First-principles data

Crystal, Symmetry, Functional, Bulk modulus B [GPa], experimental value
trigonal Sr₂CN₂H₂, No. 164, HSE06, 48, -
CrVO4-type GaPO₄, -, r²SCAN+U, 123, -
SrNb3Se6, P63/mcm, r²SCAN+rVV10, 58, -
L10 PdFe, No. 123, r²SCAN, 179, -
monoclinic AuSbO₃, No. 12, r²SCAN, 77, -
Zr2S3, R-3m, r²SCAN+rVV10, 50, -
Sc4In2CN, P-3m1, PET-MAD-S 1.6 (machine-learned potential), 81, -
B1 PbS, -, PBE0, 59, "bulk modulus = 58.6 GPa (295 K, Voigt-Reuss-Hill average of measured elastic constants)"
HfZr5N4, R-3m, r²SCAN, 201, -
La2MoO4(SeO3)2, P-1, r²SCAN, 64, -
cubic TaZrPb₂O₆, No. 225, SevenNet-l3i5 (machine-learned potential), 154, -
rhombohedral MgBe₃SeTe₃, No. 160, PBEsol, 54, -
orthorhombic Al₆NiRu₅, No. 65, PET-OMat-S (machine-learned potential), 188, -
WC-type HfS, -, r²SCAN, 160, -
tetragonal ordered Mg₀.₅Zn₀.₅Se, No. 123, BEEF-vdW, 61, -
tetragonal Al₈Mg, No. 139, PBEsol, 75, -
monoclinic Ni₄PtFe₂, No. 8, EAM (force field), 171, -
orthorhombic ScTeSe, No. 63, r²SCAN+rVV10, 49, -
K6Ti2O7, P21/c, r²SCAN, 37, -
orthorhombic TlNa₃I₄, No. 65, LDA, 21, -
BaPb2O2Te, P21/m, r²SCAN+rVV10, 31, -
cubic Nb₄Sr₃O₁₂, No. 204, r²SCAN, 185, -
tetragonal BiMgBaF, No. 129, PBEsol, 39, -
rhombohedral NbTi₄C₃N₂, No. 166, r²SCAN, 285, -
Cs2CuBr4, Pnma, r²SCAN+rVV10, 15, -
CuNi3V4O14, P1, MACE-MPA-0 (machine-learned potential), 51, -
NiRhF6, P312, r²SCAN+U, 83, -
orthorhombic FeB₄, -, PBEsol, 292, "bulk modulus = 252 GPa (orthorhombic Pnnm, 300 K, single crystal X-ray diffraction in diamond anvil cell)"
monoclinic NiLi₂O₂F, No. 12, r²SCAN+U, 114, -
tetragonal Bi₃Ba₇O₂, No. 139, r²SCAN+rVV10, 38, -
Hf3Rh4Ge2Si2, Immm, r²SCAN, 197, -
monoclinic GeV₂O₆, No. 12, r²SCAN+U, 190, -